First-principles data

Within r²SCAN, Ru2GaP (P4/mmm) is found to have a bulk modulus of 244 GPa.
NaTlBr2 (R-3m) was studied in r2SCAN+rVV10, where its hole mass (in the ab plane) equals 1.6 m_e and its hole mass (along c) equals 0.37 m_e.
Within SevenNet-0 (machine-learned potential), FeCo2NiN (P4/mmm) is found to have a formation energy of -0.02 eV/atom.
Tl3NdBi2S6 (C2/m) was studied in r2SCAN+rVV10, where its hole mass (at 12° from [10−1]) equals 0.80 m_e, its hole mass (at 17° from [101]) equals 1.0 m_e and its hole mass (along b) equals 1.2 m_e.
Within MACE-MPA-0 (machine-learned potential), Rb2HgBi (Cmcm) (remark: doubtful: it relaxed to a cell whose proportions differ from the given one's by over 8%) is found to have a volume of 44.4 Å³/atom.
arsenic triselenide (C2) was studied in r2SCAN+rVV10, where its volume equals 26.7 Å³/atom. In the lab, As2Se3 (P21/c) shows a volume of 25.93 Å³/atom (diffraction).
Within r²SCAN, Cm2MoN4 (Fddd) is found to have a formation energy of -1.23 eV/atom.
Pt2As (P63/mmc) was studied in r²SCAN, where its interband ε2 (0.5 eV) equals 29, its interband ε2 (0.75 eV) equals 39, its interband ε2 (1 eV) equals 60, its interband ε2 (1.25 eV) equals 54, its interband ε2 (1.5 eV) equals 35 and its interband ε2 (2 eV) equals 23.
Y5Al2Sb (I4/mcm) was studied in r²SCAN, where its shear modulus equals 26.5 GPa, its Young's modulus equals 69.0 GPa, its Poisson ratio equals 0.30, its density equals 4.73 g/cm³, its hydrostatic bulk modulus equals 55.3 GPa and its universal anisotropy index equals 3.9.
N on S's site in SrLaAgSe2S (Cmcm) was studied in HSE (remark: further charges may be stable), where its transition level above valence band (0/-1) equals 0.31 eV and its transition level below conduction band (0/-1) equals 2.01 eV.
NbVSe4 (P2/m) was studied in r2SCAN+rVV10, where its electrons per atom (filled shells, Nb 4d) equals 4.0, its electrons per atom (filled shells, V 3d) equals 3.8, its band centre from the Fermi level (filled shells, V 3d) equals -2.05 eV, its electrons per atom (filled shells, Se 4p) equals 4.4 and its band centre from the Fermi level (filled shells, Se 4p) equals -3.09 eV.
Within r²SCAN, Na3Y3IrO8 (R-3m) is found to have an electron mass (in the ab plane) of 17 m_e and an electron mass (along c) of 5.2 m_e.